DFT results

Task: estimate the r2SCAN+rVV10 result for InGe2SbTe5 (space group P3m1).
Answer: ωp 1.59 eV, rms band velocity at the Fermi level 2.87 ×10⁵ m/s, λ × ρ0 59.3 ×10⁻¹⁶ Ω m², plasma frequency along the direction where it is lowest 1.48 eV, maximum plasma energy ħω_p 1.63 eV and resistivity–mean free path product along the best axis 57.2 ×10⁻¹⁶ Ω m²

Task: estimate the DFT (r2SCAN) result for Ti6CN5 (space group C2/m).
Answer: ωp 5.29 eV, rms band velocity at the Fermi level 5.50 ×10⁵ m/s, λ × ρ0 10.2 ×10⁻¹⁶ Ω m², plasma frequency along the direction where it is lowest 4.33 eV, maximum plasma energy ħω_p 5.86 eV and resistivity–mean free path product along the best axis 8.50 ×10⁻¹⁶ Ω m²

Task: estimate the DFT (r2SCAN) result for Pd15AlSn4 (space group P4/mmm).
Answer: ωp 2.79 eV, rms band velocity at the Fermi level 2.91 ×10⁵ m/s, λ × ρ0 22.5 ×10⁻¹⁶ Ω m², plasma frequency along the direction where it is lowest 2.39 eV, maximum plasma energy ħω_p 2.96 eV and resistivity–mean free path product along the best axis 20.2 ×10⁻¹⁶ Ω m²

Q: What does DFT (r2SCAN) give for TaRuIrPt (space group Pmmm)?
A: The ωp is 5.34 eV, the rms band velocity at the Fermi level is 6.74 ×10⁵ m/s, the λ × ρ0 is 12.1 ×10⁻¹⁶ Ω m², the plasma frequency along the direction where it is lowest is 4.80 eV, the maximum plasma energy ħω_p is 5.89 eV and the resistivity–mean free path product along the best axis is 9.79 ×10⁻¹⁶ Ω m².

Task: estimate the r2SCAN+rVV10 result for PdTe2 (space group Cmce).
Answer: ωp 4.22 eV, rms band velocity at the Fermi level 6.24 ×10⁵ m/s, λ × ρ0 18.4 ×10⁻¹⁶ Ω m², plasma frequency along the direction where it is lowest 3.31 eV, maximum plasma energy ħω_p 4.83 eV and resistivity–mean free path product along the best axis 14.7 ×10⁻¹⁶ Ω m²
Experiment gives PdTe2 (P-3m1) a plasma energy of 4.5 eV (roughly, in the basal plane, at a low temperature, from the optical conductivity's spectral weight, on a single crystal).

Q: What does r2SCAN+rVV10 give for GdTe3 (space group Cmcm)?
A: The ωp is 5.83 eV, the rms band velocity at the Fermi level is 14.4 ×10⁵ m/s, the λ × ρ0 is 21.2 ×10⁻¹⁶ Ω m², the plasma frequency along the direction where it is lowest is 0.73 eV, the maximum plasma energy ħω_p is 7.21 eV and the resistivity–mean free path product along the best axis is 13.9 ×10⁻¹⁶ Ω m².

Q: What does DFT (r2SCAN) give for AmPN3 (space group C222_1)?
A: The ωp is 0.33 eV, the rms band velocity at the Fermi level is 0.88 ×10⁵ m/s, the λ × ρ0 is 445 ×10⁻¹⁶ Ω m², the plasma frequency along the direction where it is lowest is 0.19 eV, the maximum plasma energy ħω_p is 0.38 eV and the resistivity–mean free path product along the best axis is 327 ×10⁻¹⁶ Ω m².

Task: estimate the DFT (r2SCAN) result for Sc2Mg3Ag2Au (space group P-4m2).
Answer: ωp 4.55 eV, rms band velocity at the Fermi level 5.44 ×10⁵ m/s, λ × ρ0 14.0 ×10⁻¹⁶ Ω m², plasma frequency along the direction where it is lowest 4.02 eV, maximum plasma energy ħω_p 4.79 eV and resistivity–mean free path product along the best axis 12.9 ×10⁻¹⁶ Ω m²

Q: What does r2SCAN+rVV10 give for C12H16AuS8 (space group P1)?
A: The ωp is 1.14 eV, the rms band velocity at the Fermi level is 2.14 ×10⁵ m/s, the λ × ρ0 is 84.2 ×10⁻¹⁶ Ω m², the plasma frequency along the direction where it is lowest is 0.61 eV, the maximum plasma energy ħω_p is 1.55 eV and the resistivity–mean free path product along the best axis is 50.9 ×10⁻¹⁶ Ω m².

Q: What does DFT (r2SCAN) give for VNi9Sn2 (space group P4/mmm)?
A: The ωp is 2.01 eV, the rms band velocity at the Fermi level is 2.13 ×10⁵ m/s, the λ × ρ0 is 27.9 ×10⁻¹⁶ Ω m², the plasma frequency along the direction where it is lowest is 1.58 eV, the maximum plasma energy ħω_p is 2.20 eV and the resistivity–mean free path product along the best axis is 24.1 ×10⁻¹⁶ Ω m².

Q: What does DFT (r2SCAN) give for Pt2RhAl (space group Fmmm)?
A: The ωp is 3.58 eV, the rms band velocity at the Fermi level is 3.52 ×10⁵ m/s, the λ × ρ0 is 14.9 ×10⁻¹⁶ Ω m², the plasma frequency along the direction where it is lowest is 3.35 eV, the maximum plasma energy ħω_p is 3.92 eV and the resistivity–mean free path product along the best axis is 13.6 ×10⁻¹⁶ Ω m².

Q: What does DFT (r2SCAN) give for Ca3Pd2Au (space group Cmmm)?
A: The ωp is 5.00 eV, the rms band velocity at the Fermi level is 8.93 ×10⁵ m/s, the λ × ρ0 is 18.6 ×10⁻¹⁶ Ω m², the plasma frequency along the direction where it is lowest is 4.87 eV, the maximum plasma energy ħω_p is 5.21 eV and the resistivity–mean free path product along the best axis is 16.4 ×10⁻¹⁶ Ω m².

Task: estimate the DFT (r2SCAN) result for ZrRuIn5 (space group P4/mmm).
Answer: ωp 4.64 eV, rms band velocity at the Fermi level 6.74 ×10⁵ m/s, λ × ρ0 16.5 ×10⁻¹⁶ Ω m², plasma frequency along the direction where it is lowest 4.34 eV, maximum plasma energy ħω_p 4.78 eV and resistivity–mean free path product along the best axis 15.4 ×10⁻¹⁶ Ω m²

Task: estimate the r2SCAN+rVV10 result for MgInTe2 (space group R-3m).
Answer: ωp 3.95 eV, rms band velocity at the Fermi level 8.12 ×10⁵ m/s, λ × ρ0 25.9 ×10⁻¹⁶ Ω m², plasma frequency along the direction where it is lowest 3.88 eV, maximum plasma energy ħω_p 4.09 eV and resistivity–mean free path product along the best axis 24.0 ×10⁻¹⁶ Ω m²

Task: estimate the DFT (r2SCAN) result for YGa2Ge2 (space group P-3m1).
Answer: ωp 4.83 eV, rms band velocity at the Fermi level 8.67 ×10⁵ m/s, λ × ρ0 19.5 ×10⁻¹⁶ Ω m², plasma frequency along the direction where it is lowest 3.02 eV, maximum plasma energy ħω_p 5.51 eV and resistivity–mean free path product along the best axis 15.4 ×10⁻¹⁶ Ω m²

Q: What does DFT (r2SCAN) give for SrPt2Al3 (space group C2/m)?
A: The ωp is 3.85 eV, the rms band velocity at the Fermi level is 5.84 ×10⁵ m/s, the λ × ρ0 is 20.4 ×10⁻¹⁶ Ω m², the plasma frequency along the direction where it is lowest is 2.38 eV, the maximum plasma energy ħω_p is 5.18 eV and the resistivity–mean free path product along the best axis is 11.9 ×10⁻¹⁶ Ω m².

Task: estimate the DFT (r2SCAN) result for Zr9Cu2P4 (space group P4/mbm).
Answer: ωp 2.24 eV, rms band velocity at the Fermi level 2.05 ×10⁵ m/s, λ × ρ0 21.8 ×10⁻¹⁶ Ω m², plasma frequency along the direction where it is lowest 1.84 eV, maximum plasma energy ħω_p 2.89 eV and resistivity–mean free path product along the best axis 14.1 ×10⁻¹⁶ Ω m²

Task: estimate the DFT (r2SCAN) result for Sc2V4Co3C3 (space group C2/c).
Answer: ωp 1.45 eV, rms band velocity at the Fermi level 1.45 ×10⁵ m/s, λ × ρ0 37.9 ×10⁻¹⁶ Ω m², plasma frequency along the direction where it is lowest 0.81 eV, maximum plasma energy ħω_p 1.72 eV and resistivity–mean free path product along the best axis 29.0 ×10⁻¹⁶ Ω m²

Task: estimate the r2SCAN+rVV10 result for K3Pu3SnS8 (space group R-3m).
Answer: ωp 1.04 eV, rms band velocity at the Fermi level 1.34 ×10⁵ m/s, λ × ρ0 165 ×10⁻¹⁶ Ω m², plasma frequency along the direction where it is lowest 0.24 eV, maximum plasma energy ħω_p 1.26 eV and resistivity–mean free path product along the best axis 114 ×10⁻¹⁶ Ω m²

Q: What does DFT (r2SCAN) give for Mg8RhIn5 (space group I-4)?
A: The ωp is 3.96 eV, the rms band velocity at the Fermi level is 6.04 ×10⁵ m/s, the λ × ρ0 is 20.9 ×10⁻¹⁶ Ω m², the plasma frequency along the direction where it is lowest is 3.92 eV, the maximum plasma energy ħω_p is 3.98 eV and the resistivity–mean free path product along the best axis is 20.4 ×10⁻¹⁶ Ω m².

Task: estimate the DFT (r2SCAN) result for ScNbRh6 (space group Fm-3m).
Answer: ωp 6.10 eV, rms band velocity at the Fermi level 6.03 ×10⁵ m/s and λ × ρ0 8.43 ×10⁻¹⁶ Ω m²

Q: What does r2SCAN+rVV10 give for Na4Pu3HfTe8 (space group R-3m)?
A: The ωp is 0.45 eV, the rms band velocity at the Fermi level is 0.67 ×10⁵ m/s, the λ × ρ0 is 197 ×10⁻¹⁶ Ω m², the plasma frequency along the direction where it is lowest is 0.20 eV, the maximum plasma energy ħω_p is 0.53 eV and the resistivity–mean free path product along the best axis is 141 ×10⁻¹⁶ Ω m².

Q: What does DFT (r2SCAN) give for Ta5Nb7 (space group Cmmm)?
A: The ωp is 7.40 eV, the rms band velocity at the Fermi level is 5.38 ×10⁵ m/s, the λ × ρ0 is 5.11 ×10⁻¹⁶ Ω m², the plasma frequency along the direction where it is lowest is 6.55 eV, the maximum plasma energy ħω_p is 7.86 eV and the resistivity–mean free path product along the best axis is 4.40 ×10⁻¹⁶ Ω m².

Q: What does DFT (r2SCAN) give for FeIr5 (space group Amm2)?
A: The ωp is 5.34 eV, the rms band velocity at the Fermi level is 4.05 ×10⁵ m/s, the λ × ρ0 is 7.84 ×10⁻¹⁶ Ω m², the plasma frequency along the direction where it is lowest is 3.83 eV, the maximum plasma energy ħω_p is 6.65 eV and the resistivity–mean free path product along the best axis is 5.59 ×10⁻¹⁶ Ω m².